First-principles data

crystal  space group  system  experiment  theory  average volume per atom [Å³/atom]
GaPO4  Cmcm  -  GaPO4 (P3121): volume = 12.60 Å³/atom (173 K, diffraction)  r²SCAN  11.0
GaGe2Bi  I-42d  -  -  r²SCAN+rVV10  27.1
rubidium sodium gallium chloride (RbNaGa2Cl8)  R-3  -  -  r²SCAN+rVV10  26.6
CuPt4S8  R-3m  -  -  r²SCAN  19.1
W19MoSi4  Pmmm  -  -  r²SCAN  15.3
francium vanadium bromide (FrV2Br6)  C2/m  -  -  r²SCAN+U+rVV10  35.7
lithium platinum hydride (Li2PtH6)  Fm-3m  +1% uniaxial strain parallel to [110]  -  HSE  8.3
W2Mo3Ni  Cm  -  -  r²SCAN+rVV10  15.0
sodium oxide (Na2O)  P4_2/mnm  -  Na2O (Fm-3m): volume = 14.25 Å³/atom (diffraction)  SevenNet-l3i5 (machine-learned potential)  17.1
monoclinic fergusonite LuNbO4  -  +1% uniaxial strain parallel to [010]  -  HSE  12.0
Ga6PSb5  Pmm2  -  -  r²SCAN  27.2
Ta3In  Pm-3n  -  -  DFT-LDA  17.7
RbRhSeS  R3m  -  -  r²SCAN  22.6
sodium copper mercury fluoride (NaCuHg2F8)  Cmmm  -  -  r²SCAN  14.4
scandium palladium gallium germanide (Sc2Pd4GaGe)  P4/mmm  -  -  r²SCAN  15.9
CoSbF6  P1  -  -  r²SCAN+U+rVV10  12.9
Sr0.5Ba0.5WO4  I4_1/a  random solid solution  -  r²SCAN  15.7
Sc3GaC  P63/mmc  -  -  SOGGA  17.4
LiTlGeF6  P312  -  -  r²SCAN  15.4
C18H24N2O4  P-1  -  volume = 9.02 Å³/atom (93 K, diffraction)  PET-MAD-S 1.6+D3(BJ) (machine-learned potential)  8.6
U2NiZnSn2  P-6m2  +2% biaxial strain in the (0001) plane  -  GGA-PBEsol  19.5
Cr3Si-type Nb3Pt  -  -  volume = 17.13 Å³/atom (diffraction)  GGA-PBEsol  16.8
zirconium sulfide (ZrS2)  Fd-3m  -  -  PET-OMAD-S (machine-learned potential)  22.6
CrIn  Fd-3m  -  -  HSE  19.9